Calculated properties

Formula & Space group & System & Functional & Volume per atom [A^3/atom] & observed \\
\hline
delafossite CuRhO₂ & R3̄m & biaxially strained by -0.8% in the (0001) plane & r2SCAN & 12 & unstrained CuRhO2 (R-3m): volume = 11.71 Å³/atom (diffraction) \\
TaMoCS & P3m1 & - & PBEsol & 13 & - \\
wurtzite beryllium oxide & P6₃mc & - & r2SCAN & 7 & volume = 6.90 Å³/atom (diffraction) \\
strontium hexafluorosilicate & F4̄3m & - & PBE0 & 14 & - \\
xenotime-type lutetium arsenate & - & - & r2SCAN & 13 & volume = 12.53 Å³/atom (diffraction) \\
ordered Mg₀.₅Zn₀.₅S₀.₅Se₀.₅ & R3m & - & PBE & 23 & - \\
AlAg & P3m1 & - & r2SCAN & 17 & AlAg (R-3m): volume = 17.18 Å³/atom (diffraction) \\
TiNb₃ & P4/mmm & - & LDA & 17 & - \\